crystal & space group & system & functional & remark & result & experimental value \\
\hline
Al$_5$C$_3$N & #194 & temperature: 300 K & r²SCAN & - & median free path (heat carriers) 29 nm; median speed (heat carriers) 5.4 km/s; median lifetime (heat carriers) 5.5 ps & - \\
Os$_3$As$_2$ & #164 & sheared by +3% between the [0001] and [11-20] axes & r²SCAN & - & mean distance to the nearest neighbour 2.434 Å; shortest distance from As to its first shell of neighbours 2.393 Å; longest distance from As to its first shell of neighbours 2.655 Å & - \\
Sr$_5$Si$_2$P$_6$ & #55 & - & r2SCAN+rVV10 shifted to the HSE06 gap & - & calculated onset above band gap 0.51 eV; onset of direct absorption at 10 per μm 2.73 eV; direct absorption at 589 nm 5.1 per μm; efficiency of an ideal solar cell 0.5 μm thick by direct absorption 19.0 % & - \\
Cs$_2$ZnGe$_3$S$_8$ & #14 & - & LAK & it relaxed far from the starting structure & volume 28.9 Å³/atom & volume = 27.55 Å³/atom (293 K, diffraction) \\
WPtCd & #129 & (001)-plane biaxial strain: -1.5% & r²SCAN & - & strain normal to the (001) plane 1.307 % & - \\
Ca3CrN3 & Cmcm & (001) surface, 7.5 Å film & PBEsol & - & surface ionization energy 3.07 eV & - \\
Ho$_2$Ni$_{12}$P$_7$ & #174 & - & r²SCAN & - & unscreened plasma energy of free electrons 1.92 eV; least unscreened plasma energy over polarisations 1.22 eV; lowest plasmon 19.93 eV; plasmonic quality −ε1/ε2 at 633 nm 0.01; sunlight absorbed by an opaque piece 46 %; daylight through a 10 nm film 33 % & - \\
Ca$_3$LaRh$_8$ & #160 & - & r²SCAN & - & plasma frequency 4.30 eV; rms Fermi velocity 3.68 ×10⁵ m/s; resistivity times mean free path 10.8 ×10⁻¹⁶ Ω m²; lowest plasma frequency 4.14 eV; highest plasma frequency 4.38 eV; resistivity times mean free path along best axis 10.4 ×10⁻¹⁶ Ω m² & - \\
VAuGa & P-62m & on the lattice of VIrGa & LAK & - & density of states within about 0.2 eV of the Fermi level 0.785 states/eV per atom; spin polarisation near the Fermi level 66.87 %; largest spin moment on one atom 2.148 μB & - \\
LaMgAuSi$_2$ & #119 & - & r²SCAN & - & electrons per atom (filled shells, Si 3p) 3.3; band centre from the Fermi level (filled shells, Si 3p) -3.55 eV & - \\
Cu$_2$HgSnTeS$_3$ & #8 & - & r²SCAN & - & nearest neighbours (Cu–S) 2.29 Å; nearest neighbours (Sn–S) 2.46 Å; nearest neighbours (Cu–Te) 2.59 Å; nearest neighbours (Hg–S) 2.60 Å & - \\
amorphous 29Ga$_2$O$_3$-45.2SnO$_2$-25.8ZnO (mol%) & - & - & r2SCAN+rVV10 & a learned potential made the glass; this method failed its lab check; its conductivities tend to be low & Allen-Feldman thermal conductivity (100 K) 0.479 W/(m K); Allen-Feldman thermal conductivity (150 K) 0.643 W/(m K); Allen-Feldman thermal conductivity (200 K) 0.756 W/(m K); Allen-Feldman thermal conductivity (250 K) 0.834 W/(m K); Allen-Feldman thermal conductivity (400 K) 0.957 W/(m K); Allen-Feldman thermal conductivity (500 K) 0.994 W/(m K) & - \\
Zn$_4$TeSe$_2$S & #121 & - & r²SCAN & - & rms displacement at 298 K (S, c) 0.093 Å; rms displacement at 298 K (S, perpendicular to c) 0.095 Å & - \\
cubic trihafnium tetranitride & - & V$_{\mathrm{Hf}}$ center & r2SCAN with HSE06 band edges & - & emission width at 300 K (electron capture at charge +2) 0.50 eV & - \\
Mg2Pt3Ga & R-3m & - & r²SCAN & - & permittivity at 633 nm (ε1) -4.4; permittivity at 633 nm (ε2) 21 & - \\
MoTi$_2$SiC$_4$ & #156 & - & TM & - & formation energy 0.05 eV/atom & - \\
Zr$_2$Ag/3C-SiC(001) Schottky junction & - & - & r²SCAN & - & interface energy 1.21 J/m² & - \\
SrO(100) with a BaSe$_3$(001) overlayer & - & - & r2SCAN+rVV10 & - & work of separation 0.408 J/m²; shortest distance across 2.70 Å; interface dipole 1.41 eV & - \\
Cs3Rb4NaBr8 & R-3m & - & r2SCAN+rVV10 & - & distance to the next valence band 0.00 eV & - \\
I4/mmm WSi2(001) on I4/mmm Ba4Sb2O(001) & - & - & r2SCAN+rVV10 with HSE06 band edges & this method failed a lab check: a barrier's change between two metals on one substrate & electron barrier 0.30 eV; hole barrier 0.66 eV & - \\
Sc$_3$HfC$_2$Se$_2$ & #156 & - & r²SCAN & - & states at Fermi level with spin-orbit coupling 0.30 per eV per atom & - \\
Ta$_2$MnRh$_9$ & #123 & - & r2SCAN + SOC & - & spin magnetisation 0.22 T & - \\
Ca$_2$CuBe$_2$P$_3$ & #194 & - & r2SCANh & - & volume 17.1 Å³/atom & - \\
Rb$_2$In$_2$PbSn & #99 & - & r2SCAN+rVV10 & - & calculated band gap 0.00 eV & - \\
CdSc$_2$Se$_4$ & #227 & Se$_{\mathrm{Cd}}$ center & r2SCAN+rVV10 with HSE06 band edges & further charges may be stable & emission width at 300 K (electron capture at charge +1) 0.35 eV & - \\
LaRh$_6$GeSb$_3$ & #187 & - & r²SCAN & - & reflectance (450 nm) 50 %; reflectance (550 nm) 53 %; reflectance (633 nm) 52 %; reflectance (650 nm) 51 % & - \\
Ca$_2$Cu$_2$Ge & #15 & - & r²SCAN & - & formation energy -0.36 eV/atom & - \\
SrPt$_4$Tl & #216 & - & r²SCAN & - & nearest neighbours (Pt–Pt) 2.72 Å; nearest neighbours (Pt–Tl) 3.20 Å; nearest neighbours (Sr–Pt) 3.21 Å & - \\
Sc$_6$Ni$_8$Ru$_8$Si$_7$ & #225 & - & r²SCAN & - & formation energy -0.72 eV/atom & - \\
(010) SnGeO$_4$ surface & #65 & O-terminated, with SnGeO$_2$ beneath & r²SCAN & - & filled surface states above valence top 0.41 eV; tensile surface stress averaged over directions 1.3 N/m & - \\
zinc-blende indium(III) arsenide & - & Fe$_{\mathrm{i}}$ center & r2SCAN+rVV10 with HSE06 band edges & further charges may be stable & transition level above valence band (+2/+1) 0.41 eV; transition level below conduction band (+2/+1) 0.02 eV & - \\
Rb$_2$HgNiF$_6$ & #225 & - & HSE06 & - & sizes of the largest moments within atomic spheres (Ni) 1.75 μB & - \\